Simulation summary

* ZrO2 (P4_2/nmc), biaxially strained by +2% in the (100) plane: G0W0+BSE binding energy of the lowest direct exciton 0.376 eV, energy of the lowest bright exciton 5.350 eV, refractive index at 589 nm with excitons 2.334 [measured: ZrO2 (tetragonal, P42/nmc): refractive index = 2.05 (film, visible region, approximate)]
* W2YCsO8 (P-3m1): r2SCAN meta-GGA energy above hull 16 meV/atom, cohesive energy 6.36 eV/atom, density 4.62 g/cm³, formation energy with spin-orbit coupling -2.727 eV/atom
* Rb2Mg5As4 (Cmcm), Al on Mg's site, site 8g at 0.14 0.37 0.25, in the growth that favours it most: r²SCAN+rVV10 with HSE06 band edges (remark: further charges may be stable) formation energy with Fermi level in mid gap 0.21 eV
* film of cubic ZnTe (110) on cubic PbTe (100): r²SCAN+rVV10 with HSE06 band edges conduction offset (film less substrate) 1.43 eV
* UBi2Na3Te6 (C2/m): r²SCAN+rVV10 computed least direct gap 0.75 eV, computed band gap with spin-orbit coupling 0.21 eV
* CaNbO3 (R3c): r2SCAN meta-GGA unscreened plasma energy of free electrons 4.11 eV, least unscreened plasma energy over polarisations 4.06 eV, lowest plasmon 2.07 eV, width of clear window above plasmon 2.80 eV, plasmonic quality −ε1/ε2 at 633 nm 0.66, sunlight absorbed by an opaque piece 50 %
* wolframite-type NbScO4 (P2/c): HSEsol+SOC computed band gap 5.1 eV [measured: band gap = 4.8 eV (monoclinic wolframite-type, powder, UV-vis diffuse reflectance)]
* Tb2S3 (Pnma), temp. 300 K: r2SCAN meta-GGA lattice thermal conductivity (a) 2.9 W/(m K), lattice thermal conductivity (b) 4.5 W/(m K), lattice thermal conductivity (c) 2.9 W/(m K)
* TaNpSrO6 (P-31c): r2SCAN meta-GGA electron density of states mass 12 m_e, effective density of conduction states at 300 K 1e+21 per cm³, distance to the next conduction band of its spin 0.00 eV, distance to the conduction bottom of the other spin 0.55 eV, hole mass 40 m_e, hole density of states mass 11 m_e
* CeMg2TiN4 (Pmn21): r2SCAN meta-GGA energy above hull 65 meV/atom, cohesive energy 5.28 eV/atom, density 4.49 g/cm³
* Sn(SO4)F2 (P21/c), (103) surface: HSE06, as a correction to r²SCAN surface ionisation energy by HSE06 10.21 eV, surface electron affinity by HSE06 5.51 eV
* Hf3CoIn (P21/m): r2SCAN meta-GGA nearest neighbours (Hf–Co) 2.56 Å, nearest neighbours (Hf–In) 3.02 Å
* InGeCrF6 (P3), in the InSnCrF6 lattice: rVV10 net moment 0.3 μB per atom
* Bi3SCl7 (P3m1): r²SCAN+rVV10 exfoliation energy 10.6 meV/Å², exfoliation energy 53 meV/atom, exfoliation energy from a better stacking 11.0 meV/Å²
* Ge2SbTe4 (C2/m): r²SCAN+rVV10 interband ε2 (0.5 eV) 16, interband ε2 (0.75 eV) 12, interband ε2 (1 eV) 17, interband ε2 (1.25 eV) 23, interband ε2 (1.5 eV) 27, interband ε2 (2 eV) 30
* VYO4 (Cmcm), (112) surface, O-terminated, with O beneath, from the bulk band edges: r2SCAN meta-GGA surface electron affinity 4.2 eV
* CaScCuS2Te (Cmcm), Sb substituting for Te, 1 in 6: r2SCAN meta-GGA lattice constant a 3.802 Å, lattice constant b 13.63 Å, lattice constant c 10.51 Å, mean distance from the doped site to its 2 nearest neighbours 2.533 Å, change in volume per atom 0.204 %
* scheelite-type LuLiF4: revPBE+D3 isotropic shear modulus 33.6 GPa, isotropic Young's modulus 88.6 GPa, isotropic Poisson's ratio 0.320, elastic constant C11 126 GPa, elastic constant C12 51.5 GPa, elastic constant C13 57.9 GPa
* Cu3NbTe2S2 (Cmm2): r2SCAN meta-GGA (remark: signs depend on the cell's orientation) Pockels coefficient (r51) -1.81 pm/V, Pockels coefficient (r33) 1.56 pm/V, Pockels coefficient (r13) -1.07 pm/V, Pockels coefficient (r23) 0.42 pm/V, Pockels coefficient (r42) 0.30 pm/V
* Mo7Sm7O30 (P-1): r²SCAN+U (remark: 4f levels left out) computed least direct gap 1.52 eV
* ZrAgNaSe3 (P2_1/m): r2SCAN meta-GGA energy of formation -1.2 eV per atom
* Zr2PdGa3 (P63/mmc): r2SCAN meta-GGA shear modulus 72.1 GPa, Young's modulus 184 GPa, Poisson ratio 0.27, density 8.12 g/cm³, hydrostatic bulk modulus 135 GPa, universal anisotropy index 0.01
* cubic PbF2, hole carriers: r²SCAN + spin-orbit coupling highest power factor over relaxation time (300 K) 49 ×10¹⁰ W/(m K² s), highest power factor over relaxation time (600 K) 63 ×10¹⁰ W/(m K² s), highest power factor over relaxation time (900 K) 68 ×10¹⁰ W/(m K² s)
* Pb5SnSeS5 (Pm): PET-OMat-S (machine-learned potential) elastic Debye temperature 184.7 K